Measured properties

By experiment, one obtains for K7TaAs4 (Pmn21, Z = 2) a volume of the conventional unit cell of 773.5 Å³. Measurements on InP (zincblende, F-43m, 8 atoms per cell, 298 K) yield a volume of the conventional unit cell of 202 Å³.